Q: What does r2SCAN meta-GGA give for KSrRh₄As₄ [P4/mmm]?
A: The total magnetic moment per atom is 0.00 μ_B/atom.

Q: What does r2SCAN meta-GGA give for trigonal Te [P3₁21] (biaxially strained by +2% in the (0001) plane)?
A: The lowest optical phonon frequency at Γ (imaginary shown as negative) is 78.82 cm^-1.

Experiment gives NiCl2 (R-3m) a bulk modulus of 25.3 GPa.
Task: estimate the r2SCAN+rVV10 result for CdCl2-type NiCl₂ [R3̄m].
Answer: incompressibility 32 GPa

In experiments on MgAl2O4 (Fd-3m), the cohesive energy is 6.101 eV per atom. In experiments on MgAl2O4 (spinel, Fd-3m), the density is 3.58 g/cm³ (transparent ceramic).
Q: What does r2SCAN meta-GGA give for calcium ferrite-type MgAl₂O₄?
A: The theoretical density is 3.95 g cm⁻³, the decomposition energy (negative if stable) is 90 meV/atom and the E_coh is 6.06 eV atom⁻¹.

Q: What does r2SCAN+rVV10 give for LiSr₂GeN₂ [P2₁/m]?
A: The ΔEf is -0.76 eV atom⁻¹.

Q: What does rev-vdW-DF2 give for a sheet of Sn₂Ge₆S₃Se₅ [Pm] (number of layers: 1) (remark: doubtful)?
A: The energy of cleavage is 0.45 J m⁻².

Task: estimate the DFT (PBEsol) result for Gd2SiWO8 [I-4] (at 4 GPa).
Answer: highest spin magnetic moment among all atomic sites 6.786 μB

Task: estimate the PBEsol, harmonic result for NdZnSbO [P4/nmm].
Answer: upper edge of the PBEsol phonon spectrum 509 cm^-1, largest imaginary phonon frequency from PBEsol (shown as negative, 0 if none) 0 cm^-1, minimum PBEsol ω_opt at Γ (< 0 if imaginary) 53 cm^-1, PBEsol antimony phonon band center 109 cm^-1, single-axis r.m.s. vibration amplitude of antimony at 298 K calculated with the PBEsol functional 0.116 angstrom and single-axis r.m.s. vibration amplitude of antimony at 0 K calculated with the PBEsol functional 0.0414 angstrom

Q: What does r2SCAN meta-GGA give for AgVF₇ [C2/c]?
A: The maximum on-site magnetic moment is 0.50 μB, the spontaneous magnetization is 0.00 T and the energy of the lowest non-ferromagnetic order relative to the ferromagnetic state is -17 meV per magnetic atom.

Task: estimate the a hybrid's calculation of manganese's light (HSE06 ΔSCF on r2SCAN+U's structure, scaled to measurement) result for Cd₂P₂O₇ [C2/m] (ion: Mn2+).
Answer: Mn²⁺ emission energy 2.15 eV

Q: What does r2SCAN meta-GGA give for Cs₅MnO₄ [P1̄]?
A: The theoretical density is 4.94 g cm⁻³ and the E_coh is 3.24 eV atom⁻¹.

Q: What does r2SCAN meta-GGA give for Fe₂NbVO₆ [R3]?
A: The energy of the lowest non-ferromagnetic order relative to the ferromagnetic state is -121 meV per magnetic atom.